Computed values

formula & space group & case & theory & V/N [A^3/atom] & measured \\
\hline
Fe$_{2}$GeO$_{5}$ & Cmcm & - & r2SCAN+U & 11 & - \\
SiGe5 & Imm2 & - & GFN1-xTB (tight binding) & 24 & - \\
Ca2MgCu & Cmcm & - & r2SCAN & 27 & - \\
In$_{3}$GaN$_{3}$Sb & R3m & - & HSE06 & 18 & - \\
Nb$_{2}$V & P-3m1 & - & r2SCAN+D4 & 17 & - \\
CaPdIn4 & Cmcm & - & r2SCAN+D3(BJ) & 23 & - \\
Zr$_{3}$C$_{2}$Te & P-3m1 & - & r2SCAN & 17 & - \\
ordered Sr$_{0.75}$Ca$_{0.25}$O & Pm-3m & - & OFR2 & 16 & - \\
Ti$_{2}$Ru & I4/mmm & - & r2SCAN & 15 & - \\
δ-WN & P-6m2 & - & PBEsol & 10 & volume 10.23 Å³/atom (diffraction) \\
ScPdSn & P-62m & -1% uniaxial strain along [0001] & PBEsol & 19 & - \\
Li$_{2}$ZrCl$_{6}$ & R-3 & - & r2SCAN+D3(BJ)-ATM & 23 & - \\